r²SCAN run on Ag3Sb4S8 (space group C2/m, #12) finished: energy above the hull (EAH) = 107 meV per atom, E_coh = 2.98 eV per atom, total density of states (TDOS) at EF = 0.42 per eV per atom, band value of the electronic specific heat coefficient = 14.8 mJ/(mol K²), crystallographic density Dx = 5.37 g/cc, formation enthalpy with spin-orbit coupling = -0.147 eV per atom
r2SCAN, harmonic run on PbTi2O5 (space group Pmmn, #59) finished: upper edge divided by lower edge of the lowest-frequency gap in the r2SCAN phonon spectrum (set to 1 without a gap) = 1.12, r2SCAN ZPE = 65.2 meV per atom, vibrational entropy S_vib at 298 K (r2SCAN) = 177.6 J/(mol K)
r²SCAN run on ThHfCo2H6 (space group R-3m, #166) finished: energy above the hull (EAH) = 0.0 meV per atom, E_coh = 4.06 eV per atom, total density of states (TDOS) at EF = 0.07 per eV per atom, band value of the electronic specific heat coefficient = 1.6 mJ/(mol K²), crystallographic density Dx = 9.63 g/cc, formation enthalpy with spin-orbit coupling = -0.480 eV per atom
r²SCAN run on TbNi2Si2 (space group I4/mmm, #139) finished: energy above the hull (EAH) = 0.0 meV per atom, total density of states (TDOS) at EF = 0.60 per eV per atom, band value of the electronic specific heat coefficient = 7.10 mJ/(mol K²), crystallographic density Dx = 7.45 g/cc
PBEsol+DMFT run on Ca2CuS3 (space group C2/m, #12) finished: coefficient of the T-linear term in the electronic heat capacity = 1.728 mJ/(mol K²)
r2SCAN, harmonic run on Cu2ZnSnSe2S2 (space group Fmm2, #42) finished: r2SCAN ZPE = 31.4 meV per atom, vibrational entropy S_vib at 298 K (r2SCAN) = 280.8 J/(mol K)
r²SCAN run on Mn2SiSe4 (space group Pnma) finished: phonon contribution to the entropy (T = 50 K) = 30.8 J/(mol K), phonon contribution to the entropy (T = 100 K) = 91.7 J/(mol K), phonon contribution to the entropy (T = 200 K) = 184.8 J/(mol K), phonon contribution to the entropy (T = 298 K) = 247.8 J/(mol K), phonon contribution to the entropy (T = 600 K) = 364.7 J/(mol K), phonon contribution to the entropy (T = 1000 K) = 452.9 J/(mol K)
r²SCAN run on YScSeS (space group R3m) finished: energy above the hull (EAH) = 56 meV per atom, E_coh = 5.44 eV per atom, total density of states (TDOS) at EF = 0.14 per eV per atom, band value of the electronic specific heat coefficient = 1.32 mJ/(mol K²), crystallographic density Dx = 4.86 g/cc
r²SCAN run on HfZr2Ni4Bi2Sb2 (space group I-42m, #121) finished: constant-volume heat capacity (Cv, 50 K) = 78 J/(mol K), constant-volume heat capacity (Cv, 100 K) = 178 J/(mol K), constant-volume heat capacity (Cv, 200 K) = 243 J/(mol K), constant-volume heat capacity (Cv, 298 K) = 260 J/(mol K), constant-volume heat capacity (Cv, 600 K) = 271 J/(mol K), constant-volume heat capacity (Cv, 1000 K) = 273 J/(mol K)
r²SCAN run on rock-salt indium(III) phosphide (InP) (space group Fm-3m, #225) finished: orientation-averaged linear thermal expansion coefficient αL(300 K) = 17.44 ×10⁻⁶ K⁻¹, thermodynamic Grüneisen parameter γth at 300 K = 2.313, heat capacity Cp at 300 K = 49.96 J/(mol K), entropy at 298.15 K = 74.36 J/(mol K); vs measured: InP (F-43m): linear thermal expansion coefficient = 4.5 10⁻⁶/K (300 K), Grüneisen parameter = 0.6 (high-temperature value, thermal expansion), standard entropy = 59.8 J/(mol K) (298.15 K, evaluated compilation); InP (cubic, F-43m): heat capacity = 45.44 J/(mol K)
PBEsol+DMFT run on YSc2Pd3 (space group P4/mmm, #123) finished: coefficient of the T-linear term in the electronic heat capacity = 8.856 mJ/(mol K²)
r²SCAN run on LaMg2Al2 (space group I4/mmm, #139) finished: energy above the hull (EAH) = 24 meV per atom, E_coh = 3.21 eV per atom, total density of states (TDOS) at EF = 0.32 per eV per atom, band value of the electronic specific heat coefficient = 3.75 mJ/(mol K²), crystallographic density Dx = 3.31 g/cc
r²SCAN run on SrCoNiAs2 (space group I-4m2, #119) finished: energy above the hull (EAH) = 0.0 meV per atom, E_coh = 4.06 eV per atom, total density of states (TDOS) at EF = 0.52 per eV per atom, band value of the electronic specific heat coefficient = 6.05 mJ/(mol K²), crystallographic density Dx = 6.45 g/cc
a learned potential, harmonic, at constant volume, without any electrons' part, on a structure that the potential relaxed and DFT didn't run on PbY2O2 (space group I4/mmm) finished: harmonic heat capacity at 298 K by a learned potential = 104.5 J/(mol K)
r²SCAN run on MnPdGe (space group P-62m, #189) finished: phonon contribution to the entropy (T = 50 K) = 14.1 J/(mol K), phonon contribution to the entropy (T = 100 K) = 41.4 J/(mol K), phonon contribution to the entropy (T = 200 K) = 83.4 J/(mol K), phonon contribution to the entropy (T = 298 K) = 111.3 J/(mol K), phonon contribution to the entropy (T = 600 K) = 162.3 J/(mol K), phonon contribution to the entropy (T = 1000 K) = 200.1 J/(mol K)
r2SCAN+rVV10 run on Ba8Bi5Te (space group I-4) finished: energy above the hull (EAH) = 11 meV per atom, E_coh = 3.69 eV per atom, total density of states (TDOS) at EF = 0.67 per eV per atom, band value of the electronic specific heat coefficient = 22.0 mJ/(mol K²), crystallographic density Dx = 6.39 g/cc, formation enthalpy with spin-orbit coupling = -1.337 eV per atom
PBEsol+DMFT run on ReFeB2 (space group Amm2), on the lattice of MnFeB2 finished: coefficient of the T-linear term in the electronic heat capacity = 15.240 mJ/(mol K²)
PBEsol+DMFT run on NiAs-type palladium monotelluride (PdTe), under biaxial strain of -1.2% in the (10-10) plane finished: coefficient of the T-linear term in the electronic heat capacity = 2.456 mJ/(mol K²); vs measured: PdTe (P63/mmc): Sommerfeld coefficient = 6.3 mJ/(mol K²) (below 10 K, from the heat capacity, on a polycrystal)
r²SCAN run on Ta3Ru (space group Cmcm, #63) finished: energy above the hull (EAH) = 38 meV per atom, E_coh = 7.82 eV per atom, total density of states (TDOS) at EF = 0.46 per eV per atom, band value of the electronic specific heat coefficient = 4.28 mJ/(mol K²), crystallographic density Dx = 16 g/cc, formation enthalpy with spin-orbit coupling = -0.282 eV per atom
r²SCAN run on Ru3P2 (space group P-3m1, #164) finished: energy above the hull (EAH) = 0.0 meV per atom, E_coh = 5.69 eV per atom, total density of states (TDOS) at EF = 0.44 per eV per atom, band value of the electronic specific heat coefficient = 5.20 mJ/(mol K²), crystallographic density Dx = 8.81 g/cc
r²SCAN run on nickel gallium sulfide (NiGa2S4) (space group C2, #5) finished: phonon contribution to the entropy (T = 50 K) = 18.9 J/(mol K), phonon contribution to the entropy (T = 100 K) = 60.2 J/(mol K), phonon contribution to the entropy (T = 200 K) = 137.9 J/(mol K), phonon contribution to the entropy (T = 298 K) = 196.0 J/(mol K), phonon contribution to the entropy (T = 600 K) = 310.8 J/(mol K), phonon contribution to the entropy (T = 1000 K) = 398.3 J/(mol K)
PET-OMAD-S (machine-learned potential) run on CuAu-ordered copper indium diselenide (CuInSe2) finished: lowest zone-center optical phonon frequency (negative if imaginary) = 48.68 cm^-1, orientation-averaged linear thermal expansion coefficient αL(300 K) = 7.426 ×10⁻⁶ K⁻¹, thermodynamic Grüneisen parameter γth at 300 K = 0.814, heat capacity Cp at 300 K = 96.20 J/(mol K), entropy at 298.15 K = 161.56 J/(mol K); vs measured: CuInSe2 (I-42d): linear thermal expansion coefficient = 6.6 10⁻⁶/K, standard entropy = 163 J/(mol K) (298 K, EMF)
r²SCAN run on La6RhAu2C (space group P2_1/c, #14) finished: energy above the hull (EAH) = 45 meV per atom, E_coh = 4.93 eV per atom, total density of states (TDOS) at EF = 0.94 per eV per atom, band value of the electronic specific heat coefficient = 22.1 mJ/(mol K²), crystallographic density Dx = 7.77 g/cc, formation enthalpy with spin-orbit coupling = -0.593 eV per atom
r²SCAN run on Sr2Cu2ZrSe5 (space group C2/m, #12) finished: phonon contribution to the entropy (T = 50 K) = 59 J/(mol K), phonon contribution to the entropy (T = 100 K) = 162 J/(mol K), phonon contribution to the entropy (T = 200 K) = 309 J/(mol K), phonon contribution to the entropy (T = 298 K) = 403 J/(mol K), phonon contribution to the entropy (T = 600 K) = 574 J/(mol K), phonon contribution to the entropy (T = 1000 K) = 701 J/(mol K)
r2SCAN, harmonic run on dolomite calcium magnesium carbonate (CaMg(CO3)2) (space group R-3, #148) finished: upper edge divided by lower edge of the lowest-frequency gap in the r2SCAN phonon spectrum (set to 1 without a gap) = 1.57, r2SCAN ZPE = 106.3 meV per atom, vibrational entropy S_vib at 298 K (r2SCAN) = 154 J/(mol K); vs measured: standard entropy = 154.89 J/(mol K) (dolomite, 298 K, assessed for consistency with phase equilibria)
r²SCAN run on CaMgAg4Al2 (space group R-3m, #166) finished: energy above the hull (EAH) = 87 meV per atom, E_coh = 2.98 eV per atom, total density of states (TDOS) at EF = 0.34 per eV per atom, band value of the electronic specific heat coefficient = 6.32 mJ/(mol K²), crystallographic density Dx = 6.00 g/cc
r²SCAN run on Cs2LiPO4 (space group Cmc21) finished: constant-volume heat capacity (Cv, 50 K) = 51.2 J/(mol K), constant-volume heat capacity (Cv, 100 K) = 84.8 J/(mol K), constant-volume heat capacity (Cv, 200 K) = 123.2 J/(mol K), constant-volume heat capacity (Cv, 298 K) = 147.2 J/(mol K), constant-volume heat capacity (Cv, 600 K) = 180.0 J/(mol K), constant-volume heat capacity (Cv, 1000 K) = 192.0 J/(mol K)
PBEsol run on Ti6InPb (space group Pm-3, #200) finished: lowest zone-center optical phonon frequency (negative if imaginary) = 83.43 cm^-1, orientation-averaged linear thermal expansion coefficient αL(300 K) = 10.11 ×10⁻⁶ K⁻¹, thermodynamic Grüneisen parameter γth at 300 K = 1.555, heat capacity Cp at 300 K = 198.56 J/(mol K), entropy at 298.15 K = 265.84 J/(mol K)
r²SCAN run on PdCuAu2 (space group Fm-3m, #225) finished: energy above the hull (EAH) = 47 meV per atom, E_coh = 3.78 eV per atom, total density of states (TDOS) at EF = 0.29 per eV per atom, band value of the electronic specific heat coefficient = 2.72 mJ/(mol K²), crystallographic density Dx = 15.08 g/cc, formation enthalpy with spin-orbit coupling = -0.076 eV per atom
r²SCAN run on Sr3Pt8In (space group R3m, #160) finished: energy above the hull (EAH) = 13 meV per atom, E_coh = 5.27 eV per atom, total density of states (TDOS) at EF = 0.37 per eV per atom, band value of the electronic specific heat coefficient = 10.4 mJ/(mol K²), crystallographic density Dx = 13.82 g/cc, formation enthalpy with spin-orbit coupling = -0.792 eV per atom
r2SCAN+rVV10, harmonic run on manganese bismuth telluride (Bi2MnTe4) (space group R-3m, #166) finished: upper edge divided by lower edge of the lowest-frequency gap in the r2SCAN phonon spectrum (set to 1 without a gap) = 1, r2SCAN ZPE = 16.6 meV per atom, vibrational entropy S_vib at 298 K (r2SCAN) = 338.8 J/(mol K)
PBEsol+DMFT run on SrRu2Ge2 (space group I4/mmm), (101) surface, 11.9 Å film finished: coefficient of the T-linear term in the electronic heat capacity = 7.950 mJ/(mol K²)